First-principles data

Measurements on NaCoO2 (R-3m) find a thermal conductivity of 37 W/(m K) (in the basal plane, 300 K). r²SCAN+U gives alpha-NaCoO₂ (at 300 K) an a-axis phonon thermal conductivity κ_ph of 53 W/mK, a LTC along the b-axis of 53 W/mK and a lattice part of the thermal conductivity along c of 16 W/mK. r²SCAN+rVV10 predicts that orthorhombic BaErAgSe₃ in Cmcm, #63 (at 300 K) has an a-axis phonon thermal conductivity κ_ph of 2.4 W/mK, a LTC along the b-axis of 1.3 W/mK and a lattice part of the thermal conductivity along c of 1.5 W/mK. r²SCAN+U gives monoclinic Y₂MnCrO₆ in P2₁/c, #14 (at 600 K) a phonon thermal conductivity of 3.8 W/mK, an isotopically pure lattice thermal conductivity of 3.8 W/mK, a κ_L at 100 nm grain size of 3.1 W/mK, a lattice thermal diffusivity of 1.1 mm²/s, a ρc_v of 3.47 MJ/(m³ K) and a heat-capacity-weighted anharmonic linewidth-to-frequency ratio in percent of 3.4. r2SCAN predicts that orthorhombic Tb₂TiO₅ (at 300 K) has an a-axis phonon thermal conductivity κ_ph of 5.8 W/mK, a LTC along the b-axis of 11 W/mK and a lattice part of the thermal conductivity along c of 6.3 W/mK. r2SCAN gives DyAlO3 in Pnma (at 300 K) an a-axis phonon thermal conductivity κ_ph of 9.7 W/mK, a LTC along the b-axis of 12 W/mK and a lattice part of the thermal conductivity along c of 12 W/mK. r2SCAN gives monoclinic CaMgGe₂O₆ in C2/c, #15 (at 300 K) an a-axis phonon thermal conductivity κ_ph of 5.3 W/mK, a LTC along the b-axis of 4.5 W/mK and a lattice part of the thermal conductivity along c of 7.1 W/mK. r2SCAN predicts that trigonal K₂GeF₆ in P-3m1, #164 (at 300 K) has an a-axis phonon thermal conductivity κ_ph of 1.2 W/mK, a LTC along the b-axis of 1.2 W/mK and a lattice part of the thermal conductivity along c of 1.1 W/mK. r2SCAN gives cubic SrGd₂O₄ in Fd-3m, #227 (at 300 K) a phonon thermal conductivity of 12 W/mK, an isotopically pure lattice thermal conductivity of 12 W/mK, a κ_L at 100 nm grain size of 5.4 W/mK, a lattice thermal diffusivity of 5.8 mm²/s, a ρc_v of 2.03 MJ/(m³ K) and a heat-capacity-weighted anharmonic linewidth-to-frequency ratio in percent of 2.0. r²SCAN+rVV10 predicts that orthorhombic AlCrS₃ in Cmc2₁, #36 (at 300 K) has an a-axis phonon thermal conductivity κ_ph of 38 W/mK, a LTC along the b-axis of 2.1 W/mK and a lattice part of the thermal conductivity along c of 27 W/mK. r2SCAN gives perovskite SmScO₃ (at 600 K) an a-axis phonon thermal conductivity κ_ph of 2.3 W/mK, a LTC along the b-axis of 2.1 W/mK and a lattice part of the thermal conductivity along c of 2.5 W/mK. r2SCAN predicts that hexagonal La₃WO₆Cl₃ in P6₃/m, #176 (at 300 K) has a phonon thermal conductivity of 3.2 W/mK, an isotopically pure lattice thermal conductivity of 3.3 W/mK, a κ_L at 100 nm grain size of 2.4 W/mK, a lattice thermal diffusivity of 1.5 mm²/s, a ρc_v of 2.12 MJ/(m³ K) and a heat-capacity-weighted anharmonic linewidth-to-frequency ratio in percent of 1.8. r2SCAN gives IrPTe in P21/c (at 600 K) a phonon thermal conductivity of 19 W/mK, an isotopically pure lattice thermal conductivity of 20 W/mK, a κ_L at 100 nm grain size of 11 W/mK, a lattice thermal diffusivity of 9.0 mm²/s, a ρc_v of 2.08 MJ/(m³ K) and a heat-capacity-weighted anharmonic linewidth-to-frequency ratio in percent of 0.46. Measurements on GaN (wurtzite, P63mc) find a thermal conductivity of 2.25 W/(cm K) (300 K). r2SCAN gives zinc-blende GaN in F-43m, #216 (at 300 K) a phonon thermal conductivity of 220 W/mK, an isotopically pure lattice thermal conductivity of 320 W/mK, a κ_L at 100 nm grain size of 67 W/mK, a lattice thermal diffusivity of 88 mm²/s, a ρc_v of 2.56 MJ/(m³ K) and a heat-capacity-weighted anharmonic linewidth-to-frequency ratio in percent of 0.16. r2SCAN predicts that CaIrO3-type MgGeO₃ (at 300 K) has an a-axis phonon thermal conductivity κ_ph of 8.1 W/mK, a LTC along the b-axis of 3.0 W/mK and a lattice part of the thermal conductivity along c of 5.9 W/mK. r2SCAN gives triclinic Sr₂P₂TeO₉ in P-1, #2 (at 300 K) a phonon thermal conductivity of 1.4 W/mK, an isotopically pure lattice thermal conductivity of 1.4 W/mK, a κ_L at 100 nm grain size of 1.3 W/mK, a lattice thermal diffusivity of 0.68 mm²/s, a ρc_v of 2.10 MJ/(m³ K) and a heat-capacity-weighted anharmonic linewidth-to-frequency ratio in percent of 3.5. r2SCAN predicts that monoclinic Na₂TiO₃ in C2/c, #15 (at 600 K) has an a-axis phonon thermal conductivity κ_ph of 4.7 W/mK, a LTC along the b-axis of 2.9 W/mK and a lattice part of the thermal conductivity along c of 5.5 W/mK. r2SCAN predicts that SrWON2 in Pca21 (at 600 K) has a phonon thermal conductivity of 3.3 W/mK, an isotopically pure lattice thermal conductivity of 3.3 W/mK, a κ_L at 100 nm grain size of 2.9 W/mK, a lattice thermal diffusivity of 1.1 mm²/s, a ρc_v of 2.93 MJ/(m³ K) and a heat-capacity-weighted anharmonic linewidth-to-frequency ratio in percent of 3.6. r²SCAN+U predicts that orthorhombic SrMnO₂I in Cmcm, #63 (at 300 K) has an a-axis phonon thermal conductivity κ_ph of 3.1 W/mK, a LTC along the b-axis of 1.2 W/mK and a lattice part of the thermal conductivity along c of 7.8 W/mK. r²SCAN+U gives monoclinic Ga₂AlVO₆ in C2/c, #15 (at 300 K) a phonon thermal conductivity of 23 W/mK, an isotopically pure lattice thermal conductivity of 24 W/mK, a κ_L at 100 nm grain size of 10 W/mK, a lattice thermal diffusivity of 8.3 mm²/s, a ρc_v of 2.84 MJ/(m³ K) and a heat-capacity-weighted anharmonic linewidth-to-frequency ratio in percent of 0.74. r²SCAN+rVV10 gives triclinic Ag₂AsPS₄ in P1, #1 (at 300 K) an a-axis phonon thermal conductivity κ_ph of 1.0 W/mK, a LTC along the b-axis of 0.95 W/mK and a lattice part of the thermal conductivity along c of 1.6 W/mK. r2SCAN predicts that monoclinic Sr₂(CN₂)Cl₂ in C2/m, #12 (at 600 K) has a LTC along the b-axis of 2.0 W/mK. In the lab, CaO (Fm-3m) shows a thermal conductivity of 14 W/(m K) (ceramic, pore-free). r2SCAN gives hexagonal CaO in P6₃/mmc, #194 (at 300 K) a phonon thermal conductivity of 43 W/mK, an isotopically pure lattice thermal conductivity of 44 W/mK, a κ_L at 100 nm grain size of 22 W/mK, a lattice thermal diffusivity of 20 mm²/s, a ρc_v of 2.10 MJ/(m³ K) and a heat-capacity-weighted anharmonic linewidth-to-frequency ratio in percent of 1.1. r2SCAN predicts that cubic PdIn₆Ga₂O₈ in Fm-3m, #225 (at 600 K) has a phonon thermal conductivity of 5.5 W/mK, an isotopically pure lattice thermal conductivity of 5.5 W/mK, a κ_L at 100 nm grain size of 3.4 W/mK, a lattice thermal diffusivity of 2.0 mm²/s, a ρc_v of 2.67 MJ/(m³ K) and a heat-capacity-weighted anharmonic linewidth-to-frequency ratio in percent of 4.7. r2SCAN predicts that rhombohedral B₆C in R-3m, #166 (at 600 K) has an a-axis phonon thermal conductivity κ_ph of 54 W/mK, a LTC along the b-axis of 54 W/mK and a lattice part of the thermal conductivity along c of 35 W/mK.